{"formula": "LaScNi₂Sn₂", "sg": "#164", "xc": "r²SCAN", "absorption cross section per particle volume (C_abs/V) for a small sphere immersed in water, 400 to 700 nm [μm²/μm³]": 16, "absorption cross section per particle volume (C_abs/V) for a small sphere immersed in water, 700 to 1350 nm [μm²/μm³]": 7.4}
{"formula": "LaNiGaAl", "sg": "#160", "xc": "r²SCAN", "modulus of elasticity in shear [GPa]": 48.3, "Young modulus [GPa]": 122, "Poisson ratio": 0.26, "density [g/cm³]": 6.02, "hydrostatic bulk modulus [GPa]": 83.6, "universal elastic anisotropy (A_U)": 0.84}
{"formula": "Sc₂Zr₄Sn₃C₃", "sg": "#15", "case": "119Sn Mössbauer spectroscopy", "xc": "r²SCAN", "site-averaged isomer shift δ_IS (CaSnO₃ or SnO₂ reference) [mm/s]": 2.14}
{"formula": "Hf4MnRu5", "sg": "P4/mmm", "xc": "r²SCAN", "DOS at E_F with SOC [per eV per atom]": 0.38, "spin-orbit-corrected cohesive energy E_coh [eV/atom]": 6.49}
{"formula": "a-SiC₀.₇₈₆ (2.342 g/cc)", "xc": "r2SCAN+rVV10", "remark": "a learned potential made the glass", "phonon heat capacity C_v(100 K) in the harmonic approximation [J g⁻¹ K⁻¹]": 0.203, "phonon heat capacity C_v(150 K) in the harmonic approximation [J g⁻¹ K⁻¹]": 0.381, "phonon heat capacity C_v(200 K) in the harmonic approximation [J g⁻¹ K⁻¹]": 0.538, "phonon heat capacity C_v(250 K) in the harmonic approximation [J g⁻¹ K⁻¹]": 0.667, "phonon heat capacity C_v(300 K) in the harmonic approximation [J g⁻¹ K⁻¹]": 0.768, "phonon heat capacity C_v(400 K) in the harmonic approximation [J g⁻¹ K⁻¹]": 0.907}
{"formula": "a-ZrO₂ on In₂AsP", "xc": "dielectric-dependent PBE0", "remark": "a learned potential made the glass; this method failed its lab check", "calculated electronic band gap of the insulating layer [eV]": 5.448}
{"formula": "beta-As₂Te₃", "xc": "r2SCAN+rVV10 and r2SCAN", "directionally averaged high-frequency permittivity": 49.39}
{"formula": "Hf₃NbPd₂", "sg": "#123", "xc": "r²SCAN", "lightness (L*)": 80, "CIELAB a*": 1, "CIE 1976 b* coordinate": 14, "CIELAB chroma": 14}
{"formula": "CdSbS₂Cl", "sg": "#62", "xc": "r2SCAN + spin-orbit coupling", "valence-band spin splitting Δ_v [meV]": 0.00, "VB spin-splitting coefficient α [eV Å]": 0.00, "conduction-band spin splitting Δ_c [meV]": 0.00, "spin-splitting coefficient α_CB [eV Å]": 0.00}
{"formula": "(010) KNaTa₂Si₄O₁₄ surface", "sg": "#7", "xc": "r²SCAN", "surface energy per unit area [J/m2]": 1.17}
{"formula": "BaAl₂B₂O₇", "sg": "#63", "xc": "r²SCAN", "calculated electronic band gap [eV]": 5.94, "expt.": "BaAl2B2O7 (R32): optical gap 6.19 eV"}
{"formula": "B20 OsSi", "case": "r2SCAN-optimized structure", "xc": "PBE0", "calculated minimum vertical gap between the valence and conduction bands [eV]": 1.87, "expt.": "band gap 0.34 eV (direct)"}
{"formula": "CaAg", "sg": "#63", "xc": "optB86b-vdW", "enthalpy of formation [eV/atom]": -0.35, "expt.": "formation enthalpy -56 kJ/mol, or -0.29 eV per atom (by solution calorimetry)"}
{"formula": "YRhPt₄", "sg": "#65", "xc": "r²SCAN", "Y-site V_zz [×10²¹ V/m²]": 10.0, "η of the EFG at Y": 0.16}
{"formula": "Zr(SO4)2", "sg": "Pnma", "case": "electrons", "xc": "r2SCAN + spin-orbit coupling", "Seebeck coefficient at 600 K and a carrier concentration of 1e+18 cm⁻³ [μV/K]": -736, "Seebeck coefficient at 600 K and a carrier concentration of 1e+19 cm⁻³ [μV/K]": -537, "Seebeck coefficient at 600 K and a carrier concentration of 1e+20 cm⁻³ [μV/K]": -339, "Seebeck coefficient at 600 K and a carrier concentration of 1e+21 cm⁻³ [μV/K]": -143}
{"formula": "Na₂SiN₂", "sg": "#60", "xc": "r²SCAN", "distance to the convex hull [meV per atom]": 0.0, "cohesive energy E_c [eV/atom]": 4.05, "density [g/cm³]": 2.74}
{"formula": "6H-SiC", "sg": "P63mc", "xc": "r²SCAN", "ion-clamped dielectric constant": 6.61, "ionic part of the relative permittivity": 3.32, "real part of the refractive index": 2.57, "double refraction": 0.039, "optical reflectivity at photon energies below E_g": 0.193, "electronic polarizability [Å³ per formula unit]": 3.21, "expt.": "electronic permittivity 6.7 (6H, 300 K), refractive index 2.8 (6H, at 400 nm), size of the birefringence 0.043 (6-layer polytype, at 589 nm, Thibault's sodium-light value)"}
{"formula": "AuGaO2", "sg": "R-3m", "case": "electrons", "xc": "r2SCAN + spin-orbit coupling", "remark": "The undoped crystal's own electrons and holes change the coefficient by 10 μV/K or more up to 10¹⁸ per cm³ at 300 K, up to 10¹⁹ at 600 K and up to 10²⁰ at 900 K, and the second set's often at heavier doping and lower temperature too. Those values, of which some even have their sign reversed, hang on the gap, and on giving electrons and holes the same relaxation time. r2SCAN usually makes a gap too narrow. HSE06 gives these bands a gap of 0.94 eV", "highest power factor normalised by the relaxation time at 900 K with a Seebeck coefficient of magnitude no less than 100 microvolts per K [×10¹⁰ W/(m K² s)]": 13}
{"formula": "Mg2InBi", "sg": "P21/m", "xc": "r2SCAN+rVV10", "elastic stiffness C44 [GPa]": 15.8, "elastic stiffness C55 [GPa]": 13.3, "elastic stiffness C66 [GPa]": 17.1, "elastic stiffness C15 [GPa]": 2.3, "elastic stiffness C25 [GPa]": -0.1, "elastic stiffness C35 [GPa]": -4.3}
{"formula": "(101) Sr₇NiGa₁₆Te₁₆Se₁₆ surface", "sg": "#3", "case": "spin-paired calculation", "xc": "r²SCAN", "surface energy per unit area [J/m2]": 0.22}
{"formula": "NaGaGe", "sg": "P63/mmc", "xc": "r²SCAN", "enthalpy of formation [eV/atom]": -0.22}
{"formula": "Na₃Cr₂USe₆", "sg": "#12", "xc": "r²SCAN", "DOS at E_F with SOC [per eV per atom]": 0.12}
{"formula": "BaSb₂O₆(101̄1)/cubic ZnS(110) junction", "xc": "r2SCAN+rVV10", "work of separation W_sep [J/m2]": 0.72, "shortest nearest-neighbour distance across the interface [Å]": 2.00, "interfacial dipole [eV]": -0.77}
{"formula": "Cr4Mn3", "sg": "I4/mmm", "xc": "r²SCAN", "average volume per atom [A^3/atom]": 14.0}